Calculated properties

Tl2ZrF6 (P-3m1)
functional: SOGGA
volume: 17 Å³ per atom

anatase-type zirconia (I41/amd), pressure: 8 GPa
functional: SCAN
volume: 14 Å³ per atom
measured: ZrO2 (P21/c) at ambient pressure: volume = 11.88 Å³/atom (diffraction)

Cs2RbCeF6 (P21/c)
functional: r²SCAN+U
volume: 24 Å³ per atom

Al4NP2Sb (Pmm2)
functional: PET-OMAD-S (machine-learned potential)
volume: 19 Å³ per atom

CeO (Fm-3m)
functional: DFT (r2SCAN)
volume: 16 Å³ per atom

Np2PuO6 (Immm)
functional: r²SCAN+U
volume: 13 Å³ per atom

YSc3O6 (R3)
functional: DFT (r2SCAN)
volume: 12 Å³ per atom

LaLiSTe (R-3m), +0.75% biaxial strain parallel to (10-10)
functional: SevenNet-0 (machine-learned potential)
volume: 28 Å³ per atom

TlCl (thallium chloride) (Cmcm)
functional: r²SCAN+rVV10
volume: 29 Å³ per atom
measured: TlCl (Pm-3m): volume = 29.68 Å³/atom (diffraction)

LaTh2Sb3Te (Cc)
functional: r²SCAN+rVV10
volume: 31 Å³ per atom

CsRbNa2SeS (Amm2)
functional: DFT (PBEsol)
remark: doubtful: it relaxed to a cell whose proportions differ from the given one's by over 8%
volume: 30 Å³ per atom

Cu2TeS (P-4m2)
functional: DFT (r2SCAN)
volume: 21 Å³ per atom

K2Pu2HfSe6 (C2/m)
functional: r²SCAN+rVV10
volume: 31 Å³ per atom

n-butane (C4H10), -2.4% biaxial strain parallel to (001)
functional: r²SCAN+D3(BJ)
remark: doubtful: two programs disagree under rVV10
volume: 7 Å³ per atom

Cd2Zn3Se2Te3 (R3m)
functional: DFT (r2SCAN)
volume: 29 Å³ per atom

Hf2FeN (R3m)
functional: MACE-MPA-0 (machine-learned potential)
volume: 14 Å³ per atom

K2AgPa2Se6 (C2/c)
functional: r²SCAN+rVV10
volume: 32 Å³ per atom

Mn2O3 (manganese(III) oxide) (P-1)
functional: r²SCAN+U
volume: 11 Å³ per atom
measured: Mn2O3 (Ia-3): volume = 10.43 Å³/atom (diffraction)

TaFeNiAl (I-4m2)
functional: DFT (r2SCAN)
volume: 13 Å³ per atom

Ta0.5Nb1.5O5 (C2/c), random alloy
functional: DFT (r2SCAN)
volume: 12 Å³ per atom

AgZnAl (P21/m)
functional: DFT (r2SCAN)
volume: 16 Å³ per atom

Y3RuIn (Fmmm)
functional: DFT (r2SCAN)
volume: 26 Å³ per atom

TiWRe2 (R-3m)
functional: DFT (r2SCAN)
volume: 15 Å³ per atom

Zr2CuAs4 (P-4m2)
functional: MACE-MPA-0 (machine-learned potential)
volume: 18 Å³ per atom

SrS3 (strontium trisulfide) (Aea2), +1.2% biaxial strain parallel to (001)
functional: hybrid DFT (HSE06)
volume: 26 Å³ per atom

HfNiRh4Zn2 (P4/mmm)
functional: DFT (r2SCAN)
volume: 14 Å³ per atom

HfPdZn2 (F-43m)
functional: WC
volume: 15 Å³ per atom

C6H12Cl2HgN4O3 (P-1)
functional: HSE06+D3
volume: 11 Å³ per atom
measured: volume = 10.76 Å³/atom (294 K, diffraction)

Li2CaMgAs2 (F-43m)
functional: hybrid DFT (HSE06)
volume: 22 Å³ per atom

La3Zn11 (Immm)
functional: r²SCAN+rVV10
volume: 19 Å³ per atom

Ni5Si3 (Cmmm)
functional: DFT (r2SCAN)
volume: 11 Å³ per atom

BaMo2O2(P2O7)2 (P21/c)
functional: r²SCAN+U
volume: 13 Å³ per atom
measured: volume = 13.17 Å³/atom (diffraction)